zinc-blende SrO [F-43m, No. 216]; SevenNet-0 (machine-learned potential); average volume per atom 22.4 Å3/atom [expt.: SrO (Fm-3m): volume = 17.18 Å³/atom (diffraction)]
orthorhombic Ba2MgIr4Ge4 [Cmcm, No. 63]; DFT-r2SCAN; average volume per atom 20.9 Å3/atom
monoclinic Rh5Ge [C2/m, No. 12], -1.5% biaxial strain in the (001) plane; DFT-PBEsol; average volume per atom 13.4 Å3/atom
tetragonal Sr3MgGa2 [P4/mmm, No. 123]; DFT-r2SCAN; average volume per atom 31.5 Å3/atom
Fe2ScSbS5 [P21]; r2SCAN+rVV10; average volume per atom 20.3 Å3/atom
tetragonal LaPt2GaAl [P4/nmm, No. 129]; DFT-r2SCAN; average volume per atom 19.5 Å3/atom
FeSi-type RuGe; DFT-r2SCAN; average volume per atom 14.3 Å3/atom
rhombohedral KNa2PuCl6 [R3, No. 146]; r2SCAN+rVV10; average volume per atom 28.0 Å3/atom
Rh5Ni [P4/mmm], +2% uniaxial strain along [001]; DFT-r2SCAN; average volume per atom 13.3 Å3/atom
orthorhombic Rb2P2SO5 [Imm2, No. 44]; SevenNet-l3i5 (machine-learned potential); average volume per atom 22.3 Å3/atom
rhombohedral Gd2H4Se [R-3m, No. 166]; DFT-r2SCAN; average volume per atom 13.0 Å3/atom
cubic Y2PtAu [Fm-3m, No. 225]; PET-OMAD-S (machine-learned potential); average volume per atom 21.3 Å3/atom
Mo3PtGeSi3 [P4mm]; DFT-PBEsol; average volume per atom 14.0 Å3/atom
monoclinic La2Cu2O5 [C2/m, No. 12]; r2SCAN+U; average volume per atom 14.1 Å3/atom [expt.: La2Cu2O5 (Pbam): volume = 12.53 Å³/atom (diffraction)]
monoclinic In2Ti2O7 [C2/m, No. 12], -2% biaxial strain in the (001) plane; DFT-r2SCAN; average volume per atom 13.4 Å3/atom
tetragonal CaIrPtSi2 [I-4m2, No. 119]; DFT-r2SCAN; average volume per atom 16.8 Å3/atom
monoclinic Ca8AuSn2 [C2/m, No. 12]; DFT-r2SCAN; average volume per atom 32.0 Å3/atom
Ga7AlTeSe7 [P3m1], at 1 GPa; rev-vdW-DF2; average volume per atom 24.9 Å3/atom
monoclinic SrGeNb2O8 [C2/m, No. 12]; HSE12s; average volume per atom 15.1 Å3/atom
Co2Ir2NiAg [Amm2]; DFT-PBEsol; average volume per atom 12.7 Å3/atom
tetragonal KRbH2I4 [I422, No. 97]; MACE-MPA-0 (machine-learned potential); average volume per atom 38.0 Å3/atom
Y2GaAs [Cmcm]; DFT-r2SCAN; average volume per atom 24.5 Å3/atom
monoclinic Nb3Al8 [C2/m, No. 12]; PET-OMAD-S (machine-learned potential); average volume per atom 15.9 Å3/atom
orthorhombic C4H4N2O2 [Pbca, No. 61]; r2SCAN+rVV10; average volume per atom 9.6 Å3/atom [expt.: volume = 10.21 Å³/atom (130 K, diffraction)]
InGa5B2P8 [R3m], +0.8% uniaxial strain along [0001]; PET-OMAD-S (machine-learned potential); average volume per atom 18.5 Å3/atom
tetragonal AlY2Sc [P4/mmm, No. 123]; MS-B86bl; average volume per atom 26.9 Å3/atom
rhombohedral Zr2Mo3Ni [R-3m, No. 166]; EAM (force field) (remark: doubtful: it relaxed to a cell whose proportions differ from the given one's by over 8%); average volume per atom 17.3 Å3/atom
beta-RuP4 [P-1]; DFT-PBEsol; average volume per atom 15.3 Å3/atom [expt.: volume = 15.44 Å³/atom (diffraction)]
triclinic CuBe4Te3SeI [P1, No. 1]; DFT-HSE06; average volume per atom 22.2 Å3/atom
orthorhombic Cu2GeTe3 [Imm2, No. 44], -1.5% uniaxial strain along [001]; PET-OMat-S (machine-learned potential); average volume per atom 27.4 Å3/atom
monoclinic HfTaSe2Te2 [P2/m, No. 10]; rev-vdW-DF2; average volume per atom 26.5 Å3/atom
tetragonal MoIrZn [P4mm, No. 99]; DFT-HSE06; average volume per atom 14.4 Å3/atom